| crystal | space group | case | theory | remark | theoretical energy band gap [eV] | experiment |
|---|---|---|---|---|---|---|
| half-Heusler TiNiSb | - | - | r2SCANh | - | 0.00 | - |
| ZrTiTe4 (zirconium titanium telluride) | P2/m, #10 | - | HSE06 | - | 0.00 | - |
| Cu2B2SSe3 | P1, #1 | - | HSE06 | - | 2.41 | - |
| C3H7N5O6 | P-1, #2 | - | HSE06 | - | 4.42 | - |
| intermetallic Y3ScIr8 | R3m, #160 | - | r²SCAN | - | 0.00 | - |
| K2CN2 (dipotassium cyanamide) | C2/m, #12 | - | HSE06 | - | 4.61 | - |
| LuNbO4 (lutetium orthoniobate) | Cmc2_1, #36 | - | r2SCAN+D3(BJ)-ATM | - | 3.35 | - |
| AsO (arsenic monoxide) | P3m1, #156 | - | HSE06 | - | 4.20 | - |
| Mn2IrCo2PdAl2 | P-4m2, #115 | - | PBEsol | - | 0.00 | - |
| Li2SnTeO6 | Pnn2 | - | GW (G₀W₀@r2SCAN) | - | 5.04 | band gap = 4.0 eV |
| intermetallic RhInCu2 | Pmm2, #25 | - | WC | - | 0.00 | - |
| Mg3AuAg2 | P4/mmm | - | MS-PBEl | - | 0.00 | - |
| rock salt sodium fluoride | Fm-3m, #225 | - | HSE06 | - | 8.64 | band gap = 12.0 eV (298 K, approximate value) |
| BaGePoO6 | P-6c2, #188 | - | HSE06 | - | 3.00 | - |
| RhPoAt | C2/m | - | r2SCAN+rVV10 | - | 0.00 | - |
| Ag3HgI3 (silver mercury iodide) | C2/m, #12 | - | HSE06 | - | 2.19 | - |
| BeMn4Se2Te3 | Cm, #8 | - | r²SCAN | not the ground state | 0.58 | - |
| RbKHg2Cl6 (rubidium potassium mercury chloride) | C2/c, #15 | - | r2SCAN+rVV10 | - | 3.24 | - |
| HfTaZnGa4Si | Pmm2, #25 | - | r²SCAN | - | 0.00 | - |
| BaGe7P12 | R-3, #148 | ε_biax = -2% in the (0001) plane | SCAN | - | 1.30 | unstrained BaGe7P12 (R-3): band gap = 1.6 eV (powder, diffuse reflectance) |
| CsRbEu2Sb2 (cesium rubidium europium antimonide) | P4mm, #99 | - | r2SCAN+rVV10 | - | 0.22 | - |
| InGa2Sb3As6 | P3m1 | on the lattice of InGa2Al3As6 | LAK | - | 0.00 | - |
| Cs9MgAs8Cl7 | P-42m, #111 | - | r2SCAN+rVV10 | - | 1.55 | - |
| Nb3VCr2Co2 | I4mm | - | PBEsol | - | 0.00 | - |
| ScSb3STe5 | Pm, #6 | - | HISS | - | 0.80 | - |
| Al5As2Sb3 | R3m | on the lattice of Ga5As2Sb3 | HSE12s | - | 1.15 | - |
| Ba2CuO2Br | R-3m, #166 | - | HSE06 | - | 3.82 | - |
| C2HAgN4O2 | P2_1/c, #14 | - | HSE06 | - | 2.80 | - |
| Ag2Te | Fd-3m | - | HSE06 | - | 0.00 | Ag2Te (P21/c): band gap = 0.02 eV |
| LaYGa2Si2 | P-3m1 | - | rev-vdW-DF2 | - | 0.00 | - |
| TeSe2 | C2, #5 | - | HSE06+D3(BJ) | - | 1.01 | - |
| Sc4Se5S | Pm, #6 | - | HSE06 | - | 1.92 | - |